First-principles data

A (107)-oriented surface of tetragonal ZrNb₂SnH₆ (I4/mmm) was studied in r²SCAN, where its workfunction equals 4.1 eV. Within r²SCAN with HSE06 band edges, a Ti substitutional on Ta in rhombohedral Li₄TaNb₃O₁₂ (R3) is found to have a (+3/+2) charge transition level above the VBM of 1.02 eV and a (+3/+2) charge transition level below the CBM of 4.01 eV. cubic Sn₂ClF₃ (P2₁3) was studied in HSE, where its computed electronic band gap equals 4.6 eV. Within r²SCAN, Pd5InTe (P4/mmm) is found to have an ε″ (interband, 0.5 eV) of 75, an ε″ (interband, 0.75 eV) of 47, an ε″ (interband, 1 eV) of 40, an ε″ (interband, 1.25 eV) of 41, an ε″ (interband, 1.5 eV) of 39 and an ε″ (interband, 2 eV) of 20. orthorhombic CsPbPO₄ (Pnma) was studied in r²SCAN, where its phosphorus electric field gradient (Vzz) equals -1.37 ×10²¹ V/m² and its electric field gradient asymmetry η at the phosphorus nucleus equals 0.42. A La substitutional on Y in A-type yttrium oxide was studied in r²SCAN with HSE06 band edges, where its (0/-1) charge transition level above the VBM equals 5.47 eV, its (0/-1) charge transition level below the CBM equals 0.27 eV, its (-1/-2) charge transition level above the VBM equals 5.52 eV and its (-1/-2) charge transition level below the CBM equals 0.22 eV. Within MGGAC, tetragonal HfPdFeGa (I4̄m2) is found to have an average DOS within approximately ±0.4 eV of the Fermi level of 0.525 states/eV per atom and a largest single-site spin moment (m_max) of 1.917 μB. Within r²SCAN, tetragonal Pd₂NbAl (P4/mmm) is found to have a ΔHf of -0.6 eV per atom. Within r²SCAN, tetragonal YSc₅Ni₄ (P4/mmm) is found to have a wavelength of the dip in R(λ) of 450 nm and a reflectivity at the dip wavelength of 36 %. Within r²SCAN, a (010)-oriented surface of monoclinic TlIn₃S₅ (C2/m) (outermost layer TlIn₃S₅, subsurface TlIn₃S₅, from the bulk band edges) is found to have a surface electron affinity (EA) of 4.2 eV. Within r²SCAN+rVV10, the (110) surface of In7GaP8 (F-43m) (ending in P over In4P2, from the bulk band edges) is found to have a valence band maximum below the vacuum level of 5.4 eV. Within rVV10, TiSnPtSe6 (Cm) is found to have a softest optical mode frequency at q = 0 (negative if unstable) of 33.05 1/cm. In experiments on Nd2Ti2O7 (P21), the volume is 12.25 Å³/atom (diffraction). Within GGA-PBEsol, monoclinic neodymium dititanate (P2₁) is found to have an atomic volume of 12 Å3/atom. triclinic La₃CrTi₃O₁₂ (P1) was studied in r²SCAN+U, where its energy above the hull (EAH) equals 38 meV atom⁻¹ and its D_calc equals 5.71 g/cm3. hexagonal VPtGa (P6̄2m) was studied in LAK, where its total magnetic moment per atom equals 0.6 μB/atom. Pd5SnSe2 (I4/mmm) was studied in BEEF-vdW, where its average DOS within approximately ±0.2 eV of the Fermi level equals 0.535 states/eV per atom. Cu₂MgSiS₄(010)/Cu₂HgSiS₄(010) was studied in r²SCAN+rVV10 with HSE06 band edges, where its valence band offset Ev(Cu₂MgSiS₄) − Ev(Cu₂HgSiS₄) equals -0.09 eV and its conduction band offset Ec(Cu₂MgSiS₄) − Ec(Cu₂HgSiS₄) equals 1.37 eV. CsSr2YBr8 (P2/m) was studied in r²SCAN+rVV10, where its shortest Y–Br distance equals 2.77 Å, its shortest Sr–Br distance equals 3.00 Å and its shortest Cs–Br distance equals 3.38 Å. monoclinic CaLaFeSnO₆ (Pc) was studied in r²SCAN+U, where its computed electronic band gap equals 2.8 eV. orthorhombic La₃Ir₄Zn₄ (Immm) was studied in r²SCAN, where its lightness in the CIE L*a*b* color space equals 82, its a* equals 0.00, its CIELAB yellow-blue coordinate b* equals 0.00 and its chroma C* equals 0.00. orthorhombic La₃Mg₄Ir₄ (Immm) was studied in r²SCAN, where its Re εr at 633 nm wavelength equals -1.3 and its imaginary relative permittivity (2nk) at 633 nm equals 27. Within GLLB-SC, orthorhombic Mg₂Cd₂SeTe₃ (Amm2) is found to have a direction-averaged hole mass mh (harmonic mean) of 0.394 mₑ. Within r²SCAN, the (130) surface of IrCu2Zn (C2/m) is found to have a surface energy γ of 1.8 J/m^2. A (201̄)-oriented surface of monoclinic CeCoGa (C2/m) (outermost layer Ce, subsurface Ga) was studied in r²SCAN, where its workfunction equals 2.5 eV.